Calculated properties

monoclinic Si$_2$BGe (C2/m, no. 12), keeping the Si$_2$CGe lattice by DFT (PBEsol) (remark: doubtful: a label or description may not fit the structure that was computed) -> electronic density of states near the Fermi level (within about 0.2 eV) 0.427 states/eV per atom
ottemannite Sn$_2$S$_3$ (Pnma, no. 62) by HSE06, corrected for spin-orbit coupling -> theoretical band gap E$_g$ 1.6 eV [measured: band gap 1.15 eV (powder, optical measurement)]
tetragonal Ni$_{12}$Zn$_3$Ga (P4/mmm, no. 123) by r2SCAN meta-GGA -> cell volume per atom 11 Å³/atom
trigonal BaSrV$_4$N$_8$ (P$\bar{3}$1m, no. 162), temperature: 600 K by r2SCAN meta-GGA -> median free path of the heat carriers 15 nm, median v$_g$ (heat carriers) 3.0 km/s, median τ of heat-carrying phonons 5.5 ps
orthorhombic Na$_3$Fe$_2$S$_4$ (Pnma, no. 62) by r2SCAN meta-GGA -> largest magnetic moment from the spin density integrated over an atomic sphere 3.36 μ_B, avg. spin splitting (VBM − 1 eV to VBM) 0.016 eV, avg. spin splitting (CBM to CBM + 1 eV) 0.006 eV
orthorhombic Sb$_4$N$_6$O (Pnnm, no. 58) by HSE06 hybrid DFT -> E$_f$ 0.7 eV/atom
CsNO3 (Pmmn) by r2SCAN meta-GGA -> density-of-states mass of conduction electrons 3.2 mₑ, effective density of states in the conduction band at room temperature 1.4e+20 per cm³, E$_{CB2}$ − E$_{CB1}$ 0.42 eV, m$_h$* 8.0 mₑ, valence-band density-of-states effective mass 9.5 mₑ, effective valence band density of states (300 K) 7.4e+20 per cm³
rhombohedral GeSbTe$_3$ (R3m, no. 160), uniaxial [1$\bar{1}$00] strain of -2.4% by DFT-LDA -> cell volume per atom 29 Å³/atom